DFT results

formula & symmetry & system & theory & remark & result & observed \\
\hline
CdZnS$_{2}$ & P3m1 & - & r²SCAN & - & shear modulus 23.3 GPa; Young's modulus 62.5 GPa; Poisson ratio 0.34; density 4.49 g/cm³; hydrostatic bulk modulus 66.1 GPa; universal anisotropy index 0.30 & - \\
Ba6W2ON6 & R-3 & - & r²SCAN & - & shear modulus 25.3 GPa; Young's modulus 65.8 GPa; Poisson ratio 0.30; density 6.38 g/cm³; hydrostatic bulk modulus 53.4 GPa; universal anisotropy index 0.69 & - \\
Ti$_{5}$Ru$_{6}$Sb & Immm & - & r²SCAN & - & permittivity at 633 nm (ε1) 17; permittivity at 633 nm (ε2) 30 & - \\
BaSrMgWO$_{6}$ & F-43m & - & r²SCAN & - & distance to the next valence band 0.00 eV & - \\
C20H8Se2 & P21/c & - & SevenNet-0+D3(BJ) (machine-learned potential) & doubtful: it relaxed to a cell whose proportions differ from the given one's by over 8% & shear modulus (Hill average) 5.34 GPa; Young's modulus (Hill average) 13.68 GPa; Poisson's ratio (Hill average) 0.280 & - \\
Rb$_{2}$WClF$_{6}$ & P1 & - & r2SCAN+U shifted to the HSE06 gap & - & refractive index at 589 nm (at 36° from b) 1.54; refractive index at 589 nm (at 5° from a) 1.56; refractive index at 589 nm (at 20° from c) 1.57 & - \\
Sc$_{2}$Rh$_{2}$Zn & C2/c & - & r²SCAN & - & plasma frequency 3.09 eV; rms Fermi velocity 3.36 ×10⁵ m/s; resistivity times mean free path 18.6 ×10⁻¹⁶ Ω m²; lowest plasma frequency 2.60 eV; highest plasma frequency 3.43 eV; resistivity times mean free path along best axis 15.1 ×10⁻¹⁶ Ω m² & - \\
CsRbCaBrI$_{3}$ & Imm2 & - & r²SCAN & without LO-TO splitting & top optical phonon 214 cm⁻¹ & - \\
GaGeAsS & P3m1 & at 300 K & r2SCAN+rVV10 & - & lattice thermal conductivity (a) 29 W/(m K); lattice thermal conductivity (b) 29 W/(m K); lattice thermal conductivity (c) 2.5 W/(m K) & - \\
Gd4CoCd & F-43m & - & r²SCAN & - & volume 26.3 Å³ per atom & - \\
C$_{12}$H$_{8}$ClNO$_{5}$S & P-1 & - & r2SCAN+rVV10 & - & energy above hull 401 meV/atom; cohesive energy 5.01 eV/atom; density 1.73 g/cm³ & - \\
CsCl-type LaAg & Pm-3m & - & RPBE & - & elastic constant C33 57.8 GPa; elastic constant C44 20.6 GPa; elastic constant C66 20.6 GPa & C44 = 20.9 GPa (270 K, elastic constant measurement) \\
Y$_{5}$Te$_{8}$ & C2/m & (11-1) surface & r2SCAN+rVV10 & - & surface energy 0.45 J/m² & - \\
hexagonal Mo$_{2}$GaC(0001) deposited on cubic Si(100) & - & - & r2SCAN+rVV10 & - & shortest distance across 2.48 Å; interface dipole 0.116 eV & - \\
cubic GeTe(100) deposited on cubic PbS(100) & - & - & r2SCAN+rVV10 & - & work of separation 0.59 J/m²; shortest distance across 2.71 Å & - \\
monoclinic Li2ZrO3 & C2/c & - & r²SCAN & - & strongest infrared line 265 cm-1; strongest infrared line's intensity 871 km/mol; total infrared intensity 5772 km/mol; highest polar longitudinal frequency 809 cm-1 & - \\
CuNi2(PO4)2 & P21/c & - & r2SCAN+U and HSE06 & - & electronic permittivity 3.20; ionic permittivity 3.37; refractive index 1.79; birefringence 0.072; reflectance below the gap 0.080; electronic polarisability 14.3 Å³ per formula unit & - \\
MnScCl$_{5}$ & C2/c & - & HSE & - & computed band gap 4.64 eV & - \\
In$_{3}$TaO$_{7}$ & P-1 & - & r2SCAN shifted to the HSE06 gap & - & refractive index at 589 nm (at 37° from c) 2.11; refractive index at 589 nm (at 47° from b) 2.17; refractive index at 589 nm (at 34° from a) 2.22 & - \\
Sn3GeSi10 & Cm & neutral Si vacancy (site 6 of 10), 42-atom cell, from the pure elements & GGA-PBEsol & - & defect formation energy 1.75 eV & - \\
CsSmCdSe$_{3}$ & Cmcm & at 300 K & r2SCAN+rVV10 & - & lattice thermal conductivity 1.2 W/(m K); isotopically pure lattice thermal conductivity 1.2 W/(m K); lattice thermal conductivity in 100 nm grains 1.0 W/(m K); lattice thermal diffusivity 0.96 mm²/s; isochoric heat capacity 1.27 MJ/(m³ K); heat capacity weighted anharmonic linewidth percent of frequency 2.0 & - \\
LiLuOSe & P4/nmm & - & r²SCAN & - & electron density of states mass 0.96 m_e; effective density of conduction states at 300 K 2.4e+19 per cm³; distance to the next conduction band 0.00 eV; hole mass 0.68 m_e; hole density of states mass 3.2 m_e; effective density of valence states at 300 K 1.4e+20 per cm³ & - \\
eulytine-type Bi$_{4}$Ge$_{3}$O$_{12}$ & - & vacancy on the O sublattice & r2SCAN with HSE06 band edges & further charges may be stable & transition level above valence band (+2/0) 1.93 eV; transition level below conduction band (+2/0) 3.03 eV & - \\
CoPd & Pmma & at 20 GPa & PBEsol+DMFT & - & largest lasting moment of a d shell in the paramagnet 1.439 μB; largest instantaneous moment of a d shell 1.821 μB; mass enhancement of the quasiparticles 3.534 & - \\